Calculated properties

Na2CuP2O7 in C2/c, no. 15 was studied in r2SCAN shifted to the HSE06 gap, where its refractive index in the long-wavelength limit equals 1.57, its high-frequency dielectric constant equals 2.48, its n(589 nm) equals 1.59, its optical anisotropy Δn in the long-wavelength limit equals 0.025, its optical birefringence at 589 nm equals 0.027 and its Abbe's number equals 46.
LaTiSiO5 in C2/c, no. 15 was studied in r2SCAN+U, where its computed smallest direct band-gap energy Eg,dir equals 2.11 eV.
Within DFT-r2SCAN, SrP3 in C2/m (at 600 K) is found to have a size of cubic forces relative to harmonic forces in per cent for classical thermal motion of 26, a 100 × τ_4ph⁻¹/τ_total⁻¹ for heat-carrying modes of 16 and a percentage contribution of tunneling to thermal conductivity of 15.
Ba2Ni2In3 in C2/m was studied in DFT-r2SCAN, where its L* (CIELAB colour) equals 77, its CIELAB a* equals 0.00, its b* equals 5 and its C*ab equals 5.
Within r2SCAN+rVV10 with dielectric-dependent hybrid r2SCAN band edges, tetragonal InGaP2(100) [zincblende (110)]/tetragonal CuInSe2(110) (remark: not checked against measurements) is found to have a valence band offset Ev(film) − Ev(substrate) of -0.22 eV and a conduction band offset Ec(film) − Ec(substrate) of 0.90 eV.
Mn3Fe5 in Cmmm was studied in DFT-r2SCAN, where its magnetic moment per atom equals 2.0 μB/atom.
Within DFT-HSE06, magnesium germanium nitride (MgGeN2) in P6_3/mmc, no. 194 (using the FeGeN2 cell parameters) is found to have a computed E_gap of 0.0 eV. Experimentally, MgGeN2 (Pna21) has a band gap of 4.28 eV (film, optical transmittance).
Gd(SeO3)Cl in Pnma, no. 62 was studied in DFT-r2SCAN, where its average vibrational frequency of the gadolinium atoms equals 129 1/cm, its average vibrational frequency of the selenium atoms equals 256 1/cm, its average vibrational frequency of the chlorine atoms equals 138 1/cm and its average vibrational frequency of the oxygen atoms equals 419 1/cm.
Within DFT-r2SCAN, Zr2Ir in I4/mcm, no. 140 is found to have a formation enthalpy of -0.8 eV per atom.
CdZn3Se3Te in R3m was studied in PET-MAD-S 1.6 (machine-learned potential) (remark: without LO-TO splitting), where its highest-frequency Γ mode without LO–TO splitting equals 232 1/cm.
Rb2USCl5 in I4mm, no. 107 was studied in r2SCAN+U, where its magnetic moment per atom equals 0.0 μB/atom.
Within r2SCAN+rVV10, CuTa2S6 in C2/m, no. 12 is found to have a Cu 3d projected DOS at the Fermi level (states/eV per Cu atom) of 0.41, a Ta 5d projected DOS at the Fermi level (states/eV per Ta atom) of 0.48 and a S 3p projected DOS at the Fermi level (states/eV per S atom) of 0.28.
Within r2SCAN+rVV10, K8PaO6 in R-3, no. 148 is found to have an interstitial electron count per f.u. of 0.29.
Within DFT-r2SCAN, manganese disilicide (MnSi2) in P6_422, no. 181 (using the VSi2 cell parameters) (remark: without LO-TO splitting) is found to have a highest-frequency Γ mode without LO–TO splitting of 415 1/cm.
Within r2SCAN+rVV10, Ba(O2)5 in P4/mmm, no. 123 is found to have a maximum spin moment within an atomic sphere of 0.57 μ_B.
The (101) surface of Ti2WB2 in P4/mbm was studied in DFT-r2SCAN, where its surface energy σ equals 3.3 J/m2.